First-principles data

Within DFT-r2SCAN, Ti₂ZrPb₃O₉ (space group Pmm2) is found to have an electron polaron coupling constant α of 3.37, an e⁻ polaron binding energy of 202 meV, an electron effective mass including polaronic renormalisation of 4.1 mₑ and an average LO phonon energy of 58 meV. P2-sodium cobalt oxide (space group P6₃/mmc) was studied in r2SCAN+U, where its modulus of elasticity in shear equals 97.4 GPa, its Young's modulus E equals 243 GPa, its Poisson coefficient equals 0.24, its density equals 5.06 g/cm^3, its modulus of hydrostatic compression equals 156 GPa and its universal anisotropy index (5G_V/G_R + K_V/K_R − 6) equals 0.52. Within DFT-r2SCAN, Ni₂YSi₂ (space group P4/nmm) (species: Al, start: crystal) is found to have an energy liberated by reaction with solid Al of 0.50 eV per Al atom and a first-step mass gain due to Al uptake of 13.7 %. Within DFT-r2SCAN, Pu₂Rb₂O₅ (space group P4/mmm) is found to have a theoretical VBM–CBM gap of 0.27 eV. Within DFT-PBEsol, ordered Sn₀.₆Ge₀.₁Si₀.₃ (space group R3m) ((0001) in-plane biaxial strain of -1.5%) is found to have a theoretical VBM–CBM gap of 0.00 eV. Within DFT-r2SCAN, ScLi₂O₂F (space group Pmmn) is found to have a heat of formation of -3.19 eV/atom. Within DFT-r2SCAN, largely disordered HfIr on amorphous Al2O3 (remark: a learned potential made the glass; this method failed its lab check) is found to have a WF_eff of 4.128 eV. Fr2HgTe2 (space group C2/m) was studied in r2SCAN+rVV10, where its energy above hull (E_hull) equals 1 meV per atom, its density equals 6.17 g/cm^3 and its formation energy with SOC equals -0.861 eV/atom. Zr4NiPd (space group I422) was studied in DFT-r2SCAN (remark: without LO-TO splitting), where its highest-frequency Γ mode without LO–TO splitting equals 223 cm⁻¹. A (2 0 -1)-oriented surface of V₅Te₈ (space group C2/m) (half a layer of V termination above Te) was studied in r2SCAN+rVV10, where its outward displacement of the outermost V atoms relative to the slab centre equals -0.44 angstrom. VFe₂S₄ (space group P-1) was studied in DFT-r2SCAN, where its Fe 3d contribution to N(E_F) in states per eV per Fe atom equals 0.63, its V 3d contribution to N(E_F) in states per eV per V atom equals 0.92 and its S 3p contribution to N(E_F) in states per eV per S atom equals 0.20. In the lab, In (I4/mmm) shows a plasma energy of 10.9 eV (unrestricted Drude plus two-Lorentz fit). In (indium metal) (space group P6₃/mmc) was studied in DFT-r2SCAN, where its free-carrier plasma energy without interband screening equals 9.35 eV, its smallest eigenvalue of the unscreened plasma frequency tensor equals 9.07 eV, its lowest volume plasmon energy E_p equals 11.11 eV, its localised surface plasmon Q factor (−ε_1/ε_2) for 633 nm light equals 3.4, its solar energy absorption of an opaque layer equals 9 % and its visible light transmission (VLT) through a 10 nm film equals 15 %.